DFT results

r2SCAN+rVV10 predicts that PaOF₃ in Pnma, no. 62 has an atomic volume of 16.2 Å3/atom.

EAM (force field) predicts that D022 TiAl₃ (remark: doubtful: it relaxed to a cell whose proportions differ from the given one's by over 8%) has an atomic volume of 17.1 Å3/atom.

PET-OMAD-S (machine-learned potential) predicts that ScNi₂Si₂ in Fmmm, no. 69 has an atomic volume of 13.6 Å3/atom.

r2SCAN+D4 gives P₄O₆S₄ in I4̄c2, no. 120 an atomic volume of 19.2 Å3/atom. In experiments on it, the volume is 19.88 Å³/atom (diffraction).

PBEsol gives TaMoC2 in P-3m1 an atomic volume of 10.9 Å3/atom.

PET-OMAD-S (machine-learned potential) predicts that zinc-blende GeC in F-43m has an atomic volume of 11.9 Å3/atom.

r2SCAN+rVV10 predicts that K₂Se₃ in Cmc2₁, no. 36 has an atomic volume of 29.9 Å3/atom. Experimentally, it has a volume of 30.89 Å³/atom (diffraction).

HSE06 predicts that Cd₂ScSbO₆ in R3, no. 146 has an atomic volume of 12.2 Å3/atom.

r2SCAN+rVV10 predicts that KCu3Te2 in C2/m has an atomic volume of 22.9 Å3/atom. Experimentally, KCu3Te2 (C2/m) has a volume of 23.66 Å³/atom (diffraction).

PET-OMAD-S (machine-learned potential) gives rock-salt HfB in Fm-3m an atomic volume of 13.8 Å3/atom.

PET-OMAD-S (machine-learned potential) gives GaAlSb₂ in P4̄m2, no. 115 an atomic volume of 28.8 Å3/atom.

PBE+U predicts that PtCoO₂ in R3̄m, no. 166 (+3% (0001) biaxial strain) has an atomic volume of 11.0 Å3/atom.

r²SCAN gives thortveitite-type Ca2As2O7 in C2/m an atomic volume of 14.4 Å3/atom.

LDA gives BN in Fmm2, no. 42 an atomic volume of 8.8 Å3/atom. Experiment gives BN (F-43m) a volume of 5.91 Å³/atom (diffraction).

PBE+D3 predicts that MgCl₂ in P4₂/mnm, no. 136 has an atomic volume of 22.5 Å3/atom. Experiment gives MgCl2 (P-3m1) a volume of 22.68 Å³/atom (diffraction).

LDA predicts that NiCu₂Al in F4̄3m, no. 216 has an atomic volume of 11.2 Å3/atom.

r2SCAN+D4 gives AsCl₅ in P4̄3m, no. 215 an atomic volume of 31.6 Å3/atom.

r²SCAN predicts that Ta₂AgAl₅ in P4/mmm, no. 123 has an atomic volume of 16.2 Å3/atom.

r²SCAN predicts that fluorite-type CuAl₂ has an atomic volume of 15.7 Å3/atom. Experiment gives CuAl2 (I4/mcm) a volume of 14.96 Å³/atom (diffraction).

PBE predicts that LaGa₂ in P6/mmm, no. 191 has an atomic volume of 24.2 Å3/atom. Measurements on it find a volume of 23.72 Å³/atom (293 K, diffraction).

PBE gives YTe₃ in P2₁/m, no. 11 an atomic volume of 34.9 Å3/atom.

HSE06 gives CaF₂ in Fm3̄m, no. 225 an atomic volume of 13.6 Å3/atom. In experiments on it, the volume is 13.59 Å³/atom (diffraction).

PBE predicts that LaNiGeH in I4₁md, no. 109 has an atomic volume of 16.2 Å3/atom.

PBE predicts that WIr₂Al in P4/mmm, no. 123 has an atomic volume of 14.4 Å3/atom.